Within a learned potential, on a structure that the potential relaxed and DFT didn't, MoGaAl4 (P6322) is found to have a V_MLIP (MLIP-relaxed geometry, not DFT-relaxed) of 15.23 A^3/atom, a formation energy from a machine-learning potential on its own relaxed structure without DFT relaxation of -0.231 eV/atom and a MLIP energy above competing phases (MLIP-relaxed structure, no DFT relaxation) of 4 meV per atom.

CuZnSn₃P₅ (P1) was studied in a learned potential, on a structure that the potential relaxed and DFT didn't, where its V_MLIP (MLIP-relaxed geometry, not DFT-relaxed) equals 22.35 A^3/atom, its formation energy from a machine-learning potential on its own relaxed structure without DFT relaxation equals -0.152 eV/atom and its MLIP energy above competing phases (MLIP-relaxed structure, no DFT relaxation) equals 14 meV per atom.

Within a learned potential, on a structure that the potential relaxed and DFT didn't, CaY₃H₁₂ (P6̄m2) is found to have a V_MLIP (MLIP-relaxed geometry, not DFT-relaxed) of 9.64 A^3/atom, a formation energy from a machine-learning potential on its own relaxed structure without DFT relaxation of -0.497 eV/atom and a MLIP energy above competing phases (MLIP-relaxed structure, no DFT relaxation) of 137 meV per atom.

Within a learned potential, on a structure that the potential relaxed and DFT didn't, Na₂CrSe₂ (Ibam) is found to have a V_MLIP (MLIP-relaxed geometry, not DFT-relaxed) of 23.98 A^3/atom, a formation energy from a machine-learning potential on its own relaxed structure without DFT relaxation of -0.915 eV/atom and a MLIP energy above competing phases (MLIP-relaxed structure, no DFT relaxation) of 131 meV per atom.

Within a learned potential, on a structure that the potential relaxed and DFT didn't, Tc₂Ir₃PtBe₃ (I4mm) is found to have a V_MLIP (MLIP-relaxed geometry, not DFT-relaxed) of 11.92 A^3/atom, a formation energy from a machine-learning potential on its own relaxed structure without DFT relaxation of -0.486 eV/atom and a MLIP energy above competing phases (MLIP-relaxed structure, no DFT relaxation) of 44 meV per atom.

Within a learned potential, on a structure that the potential relaxed and DFT didn't, B₂O₃ (P6₃/mcm) is found to have a V_MLIP (MLIP-relaxed geometry, not DFT-relaxed) of 13.65 A^3/atom, a formation energy from a machine-learning potential on its own relaxed structure without DFT relaxation of -2.624 eV/atom and a MLIP energy above competing phases (MLIP-relaxed structure, no DFT relaxation) of 63 meV per atom. Experiment gives B2O3 (P3121) a volume of 9.05 Å³/atom (diffraction). Experiment gives B2O3 (phase not stated) a formation enthalpy of -1273.5 kJ/mol (298.15 K).

Ba₂PbSb₂ (Immm) was studied in a learned potential, on a structure that the potential relaxed and DFT didn't, where its V_MLIP (MLIP-relaxed geometry, not DFT-relaxed) equals 35.71 A^3/atom, its formation energy from a machine-learning potential on its own relaxed structure without DFT relaxation equals -0.917 eV/atom and its MLIP energy above competing phases (MLIP-relaxed structure, no DFT relaxation) equals 25 meV per atom.

Within a learned potential, on a structure that the potential relaxed and DFT didn't, Li₂PtCd (F4̄3m) is found to have a V_MLIP (MLIP-relaxed geometry, not DFT-relaxed) of 15.52 A^3/atom, a formation energy from a machine-learning potential on its own relaxed structure without DFT relaxation of -0.407 eV/atom and a MLIP energy above competing phases (MLIP-relaxed structure, no DFT relaxation) of 7 meV per atom.

Within a learned potential, on a structure that the potential relaxed and DFT didn't, HfZrGa (P6₃/mmc) is found to have a V_MLIP (MLIP-relaxed geometry, not DFT-relaxed) of 19.55 A^3/atom, a formation energy from a machine-learning potential on its own relaxed structure without DFT relaxation of -0.423 eV/atom and a MLIP energy above competing phases (MLIP-relaxed structure, no DFT relaxation) of 57 meV per atom.

Mn₂CO₃Br₂ (C2) was studied in a learned potential, on a structure that the potential relaxed and DFT didn't, where its V_MLIP (MLIP-relaxed geometry, not DFT-relaxed) equals 16.90 A^3/atom, its formation energy from a machine-learning potential on its own relaxed structure without DFT relaxation equals -1.602 eV/atom and its MLIP energy above competing phases (MLIP-relaxed structure, no DFT relaxation) equals 75 meV per atom.

Within a learned potential, on a structure that the potential relaxed and DFT didn't, YInSb₂O₈ (P3̄1m) is found to have a V_MLIP (MLIP-relaxed geometry, not DFT-relaxed) of 12.64 A^3/atom, a formation energy from a machine-learning potential on its own relaxed structure without DFT relaxation of -2.231 eV/atom and a MLIP energy above competing phases (MLIP-relaxed structure, no DFT relaxation) of 48 meV per atom.

Ca₂TiS₄ (Pnma) was studied in a learned potential, on a structure that the potential relaxed and DFT didn't, where its V_MLIP (MLIP-relaxed geometry, not DFT-relaxed) equals 25.33 A^3/atom, its formation energy from a machine-learning potential on its own relaxed structure without DFT relaxation equals -1.936 eV/atom and its MLIP energy above competing phases (MLIP-relaxed structure, no DFT relaxation) equals 75 meV per atom.

Within a learned potential, on a structure that the potential relaxed and DFT didn't, YTi2Se4 (C2/m) is found to have a V_MLIP (MLIP-relaxed geometry, not DFT-relaxed) of 21.67 A^3/atom, a formation energy from a machine-learning potential on its own relaxed structure without DFT relaxation of -1.547 eV/atom and a MLIP energy above competing phases (MLIP-relaxed structure, no DFT relaxation) of 78 meV per atom.

Within a learned potential, on a structure that the potential relaxed and DFT didn't, ZrNH (P21/c) is found to have a V_MLIP (MLIP-relaxed geometry, not DFT-relaxed) of 12.06 A^3/atom, a formation energy from a machine-learning potential on its own relaxed structure without DFT relaxation of -1.070 eV/atom and a MLIP energy above competing phases (MLIP-relaxed structure, no DFT relaxation) of 208 meV per atom.

IO₃ (R3) was studied in a learned potential, on a structure that the potential relaxed and DFT didn't, where its V_MLIP (MLIP-relaxed geometry, not DFT-relaxed) equals 14.32 A^3/atom, its formation energy from a machine-learning potential on its own relaxed structure without DFT relaxation equals 0.040 eV/atom and its MLIP energy above competing phases (MLIP-relaxed structure, no DFT relaxation) equals 268 meV per atom.

TiCuBeP₂ (P3m1) was studied in a learned potential, on a structure that the potential relaxed and DFT didn't, where its V_MLIP (MLIP-relaxed geometry, not DFT-relaxed) equals 13.77 A^3/atom, its formation energy from a machine-learning potential on its own relaxed structure without DFT relaxation equals -0.517 eV/atom and its MLIP energy above competing phases (MLIP-relaxed structure, no DFT relaxation) equals 121 meV per atom.